First-principles data

antifluorite dirubidium oxide, at p = 1.5 GPa / DFT-HSE06 / lattice constant a: 6.661 Å / density: 4.201 g/cm³ / mean distance to the nearest neighbour: 2.884 Å / shortest distance from Rb to its first shell of neighbours: 2.884 Å / longest distance from Rb to its first shell of neighbours: 2.884 Å / change in volume: -4.913 %; vs measured: Rb2O (cubic, Fm-3m) at ambient pressure: density = 4 g/cm³ (298 K); Rb2O (fluorite, Fm-3m) at ambient pressure: a = 6.74 Å (X-ray diffraction)
A-site-ordered perovskite GdCu3Mn4O12 / r2SCAN+U / log moment slope with log volume: 0.54 / hydrostatic bulk modulus: 218 GPa
triclinic NiFe5(PO4)6 (space group P1) / DFT-HSE06 / computed least direct gap: 1.47 eV
monoclinic Ca7NbSi2N9 (space group P21/m), positive charge carriers (holes) / r2SCAN with spin–orbit coupling / Seebeck coefficient at 300 K (doping 1e+18 per cm³): 604 μV/K / Seebeck coefficient at 300 K (doping 1e+19 per cm³): 406 μV/K / Seebeck coefficient at 300 K (doping 1e+20 per cm³): 214 μV/K / Seebeck coefficient at 300 K (doping 1e+21 per cm³): 68 μV/K
trigonal YCuS2 (space group P3m1), at the lattice parameters of YCuSe2 / DFT-PBEsol / computed band gap: 1.43 eV
rhombohedral La2SbSe (space group R-3m) / TM / density of states within about 0.2 eV of the Fermi level: 0.436 states/eV per atom / mean Fermi velocity: 5.707 10⁵ m/s
triclinic In6IrSe2S (space group P1) / r2SCAN+rVV10 / elastic constant (C11): 48.1 GPa / elastic constant (C12): 29.0 GPa / elastic constant (C13): 28.9 GPa / elastic constant (C22): 74.8 GPa / elastic constant (C23): 43.4 GPa / elastic constant (C33): 74.2 GPa
CrSO4 (space group Cmcm) / r2SCAN with spin–orbit coupling / orbital moments (spins along a, Cr): -0.031 μB / orbital moments (spins along c, Cr): -0.028 μB
tetragonal Zn19S18 (space group P-4m2), (101) slab / DFT-r2SCAN (remark: may be polar) / surface energy: 0.56 J/m²
TiNbMo2 (space group Fm-3m) / MS-PBEl / density of states within about 0.4 eV of the Fermi level: 1.165 states/eV per atom
ZrSnO4 (space group Cmmm) / DFT-r2SCAN / electronic permittivity: 4.32 / ionic permittivity: 14.1 / refractive index: 2.08 / birefringence: 0.148 / reflectance below the gap: 0.123 / electronic polarisability: 9.42 Å³ per formula unit
tetragonal SrAuGe3 (space group I4mm) / SOGGA / lowest optical phonon at the zone centre (negative if imaginary): 71.74 cm⁻¹
orthorhombic Ca2Pd2Ga (space group Immm) / DFT-r2SCAN / permittivity at 633 nm (ε1): -5.6 / permittivity at 633 nm (ε2): 8.5
monoclinic La4Ir2S (space group C2/m) / DFT-r2SCAN / plasma frequency: 2.03 eV / rms Fermi velocity: 2.87 ×10⁵ m/s / resistivity times mean free path: 38.3 ×10⁻¹⁶ Ω m² / lowest plasma frequency: 1.22 eV / highest plasma frequency: 2.37 eV / resistivity times mean free path along best axis: 28.1 ×10⁻¹⁶ Ω m²
cubic Sr3NiO4 (space group Pm-3m) / DFT-r2SCAN (remark: not the ground state) / hole mass (harmonic mean over directions): 0.994 m_e / largest spin moment on one atom: 1.689 μB
orthorhombic LaMgH5 (space group Cmcm) / DFT-r2SCAN / computed least direct gap: 2.29 eV
monoclinic La6AuS5 (space group C2/m) / r2SCAN+rVV10 / plasma frequency: 2.22 eV / rms Fermi velocity: 3.00 ×10⁵ m/s / resistivity times mean free path: 32.0 ×10⁻¹⁶ Ω m² / lowest plasma frequency: 1.93 eV / highest plasma frequency: 2.43 eV / resistivity times mean free path along best axis: 27.3 ×10⁻¹⁶ Ω m²
monoclinic SrMgAg2Au3 (space group C2) / DFT-HSE06 / density of states within about 0.2 eV of the Fermi level: 0.318 states/eV per atom
tetragonal VRh6Sn (space group P4/mmm) / DFT-r2SCAN / interband ε2 (3 eV): 18 / interband ε2 (5 eV): 6.1
Cd2ZnO3 (space group Imm2), Li on Cd's site / DFT-HSE06 (remark: further charges may be stable) / transition level above valence band (0/-1): 0.25 eV / transition level below conduction band (0/-1): 1.01 eV
HZO (space group Pc), F-Mg pair (F_{O}–Mg_{Hf}), alloy with ordered site occupancy / DFT-r2SCAN / lowest energy found relative to the nearest pair (charge -1, 3.55 Å apart): 0.51 eV / lowest energy found relative to the nearest pair (charge -1, 3.74 Å apart): 0.55 eV / lowest energy found relative to the nearest pair (charge -1, 4.45 Å apart): 0.51 eV / lowest energy found relative to the nearest pair (charge -1, 4.74 Å apart): 0.56 eV / lowest energy found relative to the nearest pair (charge -1, 4.77 Å apart): 0.56 eV / lowest energy found relative to the nearest pair (charge -1, 4.81 Å apart): 0.51 eV
B2 strontia, at p = 10 GPa / DFT (LDA) / computed smallest direct gap: 2.564 eV; vs measured: SrO (Fm-3m): smallest direct gap = 5.79 eV (at X, at an unstated temperature, by optical measurements, on a single crystal)
tetragonal Zr2Pd3 (space group I4/mmm) / DFT-r2SCAN / field gradient Vzz (Zr): 1.56 ×10²¹ V/m² / field gradient's asymmetry (Zr): 0.00 / quadrupole coupling size (Zr): 6.66 MHz / highest NQR line (Zr): 2.00 MHz
triclinic C18H12N2O2 (space group P-1) / r2SCAN+rVV10 / hole mass (at 6° from [1−10]): 1.8 m_e / hole mass (at 22° from a): 3.4 m_e
NbMoVCrC2 (space group P4mm) / MACE-MPA-0 (machine-learned potential) / lowest optical phonon at the zone centre (negative if imaginary): 144.8 cm⁻¹
triclinic AgCuBr6 (space group P-1) / r2SCAN+rVV10 / magnetic moment: 0.00 μB per atom
tetragonal NaLi2TaSe4 (space group P-42m) / r2SCAN+rVV10 / electron effective mass: 1.70 electron masses
Ba4N12Te (space group R-3) / DFT-HSE06 / computed band gap: 0.00 eV
SrGeSe2 (space group Pmc21) / HSE06 with spin–orbit coupling / undoped conductivity over relaxation time (600 K): 0.00012 ×10¹⁸ per Ω m s / undoped conductivity over relaxation time (900 K): 0.0078 ×10¹⁸ per Ω m s
amorphous Hf50Lu38Al12 oxynitride with 50% N / r2SCAN+rVV10 (remark: a learned potential made the glass) / harmonic heat capacity (100 K): 0.115 J/(g K) / harmonic heat capacity (150 K): 0.164 J/(g K) / harmonic heat capacity (200 K): 0.202 J/(g K) / harmonic heat capacity (250 K): 0.232 J/(g K) / harmonic heat capacity (300 K): 0.253 J/(g K) / harmonic heat capacity (400 K): 0.281 J/(g K)
trigonal AlB2N3 (space group P3m1), at p = 2.5 GPa / PET-OMat-S (machine-learned potential) / mean lattice thermal conductivity at 300 K: 105.1 W/(m K) / lattice thermal conductivity across the c axis at 300 K: 118.4 W/(m K) / lattice thermal conductivity along the c axis at 300 K: 78.59 W/(m K) / mean lattice thermal conductivity at 300 K with a single isotope of each element: 112.1 W/(m K)
rhombohedral CsAg2InBr6 (space group R3) / r2SCAN with spin–orbit coupling / valence spin splitting: 54 meV / conduction spin splitting: 0.00 meV